* CuZrHf (P4/mmm): DFT-r2SCAN Hf-5d N(EF) per eV per Hf atom 0.42, Zr-4d N(EF) per eV per Zr atom 0.47, Cu-3d N(EF) per eV per Cu atom 0.068
* TiNb2Ru3 (P4/mmm): DFT-HSE06 average DOS within approximately ±0.2 eV of the Fermi level 0.856 states/eV per atom
* delafossite CuGaO2 (R-3m): PET-OMat, harmonic, on a structure that the potential relaxed and DFT didn't (remark: without LO-TO splitting) highest Γ-point phonon frequency 677 cm-1 [expt.: highest zone-centre phonon 729 cm⁻¹ (rhombohedral delafossite, Raman spectroscopy)]
* Ag2AlBO4 (I-4): DFT-r2SCAN ΔHf -1.86 eV per atom
* BaB2SiS6 (P1): GW (G0W0 from HSE06) calculated bandgap 4.38 eV
* Ru2SrSi2 (Fddd): DFT-r2SCAN second-order elastic constant C11 124 GPa, second-order elastic constant C12 76.3 GPa, second-order elastic constant C13 118 GPa, second-order elastic constant C22 226 GPa, second-order elastic constant C23 86.0 GPa, second-order elastic constant C33 213 GPa
* powellite (MoCaO4), Ca-site Li: r2SCAN with HSE06 band edges zero-phonon line (ZPL) for electron capture at q = 0 3.94 eV, structural relaxation energy after a defect of charge 0 captures an electron 1.11 eV, average phonon energy for electron capture in charge state 0 66 meV, lower bound on the Huang–Rhys factor S for electron capture in charge state 0 16.7, classical electron capture barrier ΔEb (initial charge 0) 1.81 eV, emission peak energy for radiative electron capture in charge state 0 2.83 eV
* NpS2 (Fm-3m): DFT-r2SCAN energy above hull (E_hull) 21 meV per atom, atomization energy per atom 5.29 eV per atom, calculated density 7.31 g cm⁻³, ΔHf (incl. SOC) -1.847 eV per atom
* NbGe2 (P6222): DFT-r2SCAN superconducting Tc for a Coulomb pseudopotential of 0.10 7.9 K, superconducting Tc for a Coulomb pseudopotential of 0.16 4.1 K
* GaCo8Fe4Mn3 (Pm-3m): DFT-r2SCAN magnetic moment per atom 2.03 μB/atom
* C13H10BF2N3 (Cc): r2SCAN+rVV10 calculated bandgap 1.86 eV
* AgGaS2O8 (C2/m): DFT-r2SCAN number of 4d electrons per silver atom in filled states 10, normalized first moment of the occupied Ag 4d projected density of states about the VBM -0.78 eV, number of 4s electrons per gallium atom in filled states 0.5, normalized first moment of the occupied Ga 4s projected density of states about the VBM -9.74 eV, number of 4p electrons per gallium atom in filled states 0.9, normalized first moment of the occupied Ga 4p projected density of states about the VBM -7.85 eV
* KCOF3 (P21/c): DFT-r2SCAN effective mass of electrons 0.61 m₀
* Ga2Sc3Ge3 (I4cm): DFT-r2SCAN interband part of Im ε(ω) at a photon energy of 0.5 eV 47, interband part of Im ε(ω) at a photon energy of 0.75 eV 53, interband part of Im ε(ω) at a photon energy of 1 eV 47, interband part of Im ε(ω) at a photon energy of 1.25 eV 40, interband part of Im ε(ω) at a photon energy of 1.5 eV 31, interband part of Im ε(ω) at a photon energy of 2 eV 27
* Tl3Dy (Pm-3m): DFT-r2SCAN (remark: metallic, and in good metals electrons carry most of the heat) Pugh's ductility index (B/G) 3.10, longitudinal sound velocity 2.55 km s⁻¹, transverse elastic wave velocity vt 1.21 km s⁻¹, average elastic wave velocity vm 1.36 km s⁻¹, Debye temperature 136 K, minimum lattice thermal conductivity 0.31 W/m-K
* Cu3Au3Zn8 (P-1): DFT-r2SCAN minimum copper–zinc bond distance d_min 2.41 angstrom, Zn–Zn nearest-neighbor distance 2.45 angstrom, minimum gold–zinc bond distance d_min 2.56 angstrom, minimum copper–gold bond distance d_min 2.61 angstrom